Computed values

crystal & symmetry & case & theory & result & measured \\
\hline
V-Mn-Ni compound VMnNi$_{2}$ & I4/mmm & - & r2SCAN meta-GGA & energy of formation -0.22 eV/atom & - \\
Sr-Mg-Pd-Zn compound SrMgPd$_{2}$Zn & I$\bar{4}$m2 & - & PET-MAD-S 1.6 (machine-learned potential) & lowest optical phonon at the zone centre (negative if imaginary) 94.19 cm⁻¹ & - \\
Pt-Ga-Bi compound Pt$_{2}$Ga$_{2}$Bi & I4/mmm & - & r2SCAN meta-GGA & resistivity times mean free path along worst axis 16.4 ×10⁻¹⁶ Ω m² & - \\
silver scandium aluminum oxide (Ag$_{2}$ScAlO$_{4}$) & P$\bar{3}$m1 & - & r²SCAN + spin-orbit coupling & valence spin splitting 0.00 meV; valence spin splitting coefficient α 0.00 eV Å; conduction spin splitting 0.00 meV; conduction spin splitting coefficient α 0.00 eV Å & - \\
CaWO4 & I41/a & - & HSE06 hybrid DFT & theoretical band gap 5.68 eV & - \\
ilmenite-type MgGeO3 & R-3 & C substituting for Ge, 1 in 8 & DD-r²SCANH & theoretical widest gap near the Fermi level 6.675 eV; theoretical gap between filled and empty levels 6.675 eV & undoped MgGeO3 (Pbca): optical gap 5.68 eV (polycrystal, 295 K, diffuse reflectance) \\
strontium lanthanum nickel hydride (SrLaNiH$_{5}$) & P2$_{1}$/m & - & r2SCAN meta-GGA & shear modulus 33 GPa; Young's modulus 84 GPa & - \\
Al (100)/Mo (110), lattice match 3 & - & - & r²SCAN+rVV10 & work of separation 4.11 J/m²; shortest distance across 2.55 Å; contact potential -0.414 eV & - \\
Ba$_{3}$Cu$_{2}$Sc$_{2}$O$_{5}$S$_{2}$ & I4/mmm & electrons & r²SCAN + spin-orbit coupling & Seebeck coefficient at 300 K (doping 1e+18 per cm³) -416 μV/K; Seebeck coefficient at 300 K (doping 1e+19 per cm³) -225 μV/K; Seebeck coefficient at 300 K (doping 1e+20 per cm³) -71 μV/K & - \\
C$_{16}$H$_{11}$BrO & P1 & - & DFT-LDA & theoretical smallest direct gap 2.125 eV & - \\
Y2MgN & P63/mmc & - & r2SCAN meta-GGA & field gradient Vzz (Y) -0.48 ×10²¹ V/m²; field gradient's asymmetry (Y) 0.00; field gradient Vzz (Mg) -1.25 ×10²¹ V/m²; field gradient's asymmetry (Mg) 0.00; quadrupole coupling size (Mg) 5.99 MHz; highest NQR line (Mg) 1.80 MHz & - \\
ZrSSe & P6$_{3}$mc & constrained to the SnSSe lattice & TASK & mean electron mass 0.76 m_e & - \\
lutetium oxyhydride (LuHO) & F$\bar{4}$3m & temperature: 300 & Boltzmann equation in the hybrid HSE06 & mean lattice thermal conductivity at 300 K by the Boltzmann equation in HSE06 31.35 W/(m K); lattice thermal conductivity in HSE06 at 300 K in the worst direction 31.3 W/(m K); ratio of the best direction's lattice thermal conductivity to the worst's at 300 K by the Boltzmann equation in HSE06 1.00; mean width of the phonons, as a share of their frequency, at 300 K by the Boltzmann equation in HSE06 0.98 %; share of the lattice thermal conductivity that is tunnelling between modes at 300 K by the Boltzmann equation in HSE06 0.35 % & - \\
iron antimonide (Fe$_{3}$Sb) & Fm$\bar{3}$m & 121Sb Mössbauer spectrum & r2SCAN meta-GGA & isomer shift against InSb (Sb) 3.56 mm/s; quadrupole coupling (Sb) 0.00 mm/s & - \\
hafnium germanide (Hf$_{5}$Ge$_{4}$) & Pnma & - & r2SCAN meta-GGA & states at the Fermi level 0.36 per eV per atom & - \\
titanium vanadium carbide (TiVC$_{2}$) & R$\bar{3}$m & - & the RPA on the bulk modulus (on r²SCAN's orbitals) & bulk modulus by the RPA 283 GPa & - \\